DFT results

When Rb3CuI2 (space group Immm, No. 71) (+1.5% biaxial strain in the (001) plane) is calculated with r²SCAN, the strain energy Es is 1.184 meV atom⁻¹ and the mean in-plane stress σ∥ (positive = tensile) is 0.252 GPa.

We ran LDA on C6H6O7 (space group P212121, No. 19) (at 0.5 GPa) and found that its directional harmonic mean hole mass ⟨1/mh*⟩⁻¹ is 7.227 m_0.

When FeTa2O6 (space group P42/mnm, No. 136) is calculated with r²SCAN+U, the magnitude of the Fe spin magnetic moment with spin-orbit coupling is 3.49 μ_B.

We ran r²SCAN on Hf2CrCo3 (space group R-3m, No. 166) and found that its free-carrier plasma frequency is 3.39 eV, its RMS Fermi velocity is 2.76 ×10⁵ m/s, its product of electrical resistivity ρ and carrier mean free path λ is 12.6 ×10⁻¹⁶ Ω m², its lowest Drude plasma frequency is 3.38 eV, its maximum plasma energy ħω_p is 3.41 eV and its ρ × λ (best axis) is 12.2 ×10⁻¹⁶ Ω m².

We ran r²SCAN on a (11-20)-oriented Ti3TaAl2C2 surface (space group P3m1, No. 156) (4.6 Å film) and found that its surface energy is 2.7 J m-2.

We ran r²SCAN+U shifted to the HSE06 gap on Rb2NiPdCl6 (space group Fm-3m, No. 225) and found that its 589 nm absorption coefficient due to k-conserving transitions is 0.00 per μm and its η_max of an ideal 0.5 μm thick solar cell (direct transitions only) is 4.2 %.

In experiments on Gd (P63/mmc), the C33 is 71.23 GPa (quoted from Palmer) and the C44 is 20.7 GPa (α, hcp, single crystal, 298 K, adiabatic). We ran revPBE+D3 on alpha-Gd and found that its C33 is 75.8 GPa, its C44 is 21.3 GPa and its C66 is 25.5 GPa.

We ran r²SCAN on ZnHf4N3 (space group P63/mmc, No. 194) and found that its L* is 81, its CIELAB a* is 2, its b* (CIELAB color) is -1 and its C*ab is 2.

We ran r²SCAN+U on NiScF5 (space group C2/c, No. 15) (at 300 K) and found that its wavenumber below which vibrational modes carry 50% of the heat current is 83 1/cm and its wavenumber below which vibrational modes carry 90% of the heat current is 295 1/cm.

When CeY2UO8 (space group Pmmm, No. 47) is calculated with r²SCAN, the Ce 5d electron count per atom (filled states) is 1.3, the band center ε_5d − E_VBM of occupied Ce states is -2.96 eV, the Ce 4f electron count per atom (filled states) is 0.9, the band center ε_4f − E_VBM of occupied Ce states is -1.36 eV, the Y 4d electron count per atom (filled states) is 1.1 and the band center ε_4d − E_VBM of occupied Y states is -2.83 eV.

When CoNi6Zn (space group P4/mmm, No. 123) is calculated with r²SCAN, the cobalt 3d density of states at the Fermi energy per eV per cobalt atom is 1.28, the nickel 3d density of states at the Fermi energy per eV per nickel atom is 0.57 and the zinc 3d density of states at the Fermi energy per eV per zinc atom is 0.012.

We ran HSE06 on Y2SSe2 (space group Immm) (+1.5% biaxial strain in the (100) plane) and found that its calculated minimum vertical band gap is 2.410 eV.

We ran r²SCAN on SrSn4 (space group Imma, No. 74) and found that its (ρλ)_max (worst transport axis) is 29.2 ×10⁻¹⁶ Ω m².

We ran HSE06 on Ga on Zn's site next to N on O's site in InGaZnO4 (space group P2/m) (an ordered alloy) (remark: shallow levels aren't counted) and found that its lowest charge at which the defect is stable is 0 e.

When ordered W0.375Mo0.625 (space group Im-3m, No. 229) is calculated with r²SCAN, the calculated Eg is 0.0 eV.

We ran r²SCAN+rVV10 on the (0001) surface of InTe (space group P63/mmc) and found that its surface energy is 0.4 J m-2.